Calculated properties

PBEsol+SOC gives body-centered cubic Rb a density of states within about 0.2 eV of the Fermi level of 0.890 states/eV per atom and a mean Fermi velocity of 7.289 10⁵ m/s.
r2SCAN+U gives TiAgF6 (C2) a volume of 14.9 Å³/atom. Experimentally, TiAgF6 (P-1) has a volume of 14.10 Å³/atom (diffraction).
PW91+SOC predicts that the (0001) surface of Te (P3121) (4.0 Å film) has a work function of 4.21 eV. Measurements on Te (A8, P3121) find a work function of 4.76 eV (photoelectric).
r2SCAN gives CaRhO3 (Cmcm) a density of 5.72 g/cm³, an energy above competing phases of -24 meV/atom, a cohesive energy of 5.13 eV/atom and a states at Fermi level of 0.30 per eV per atom.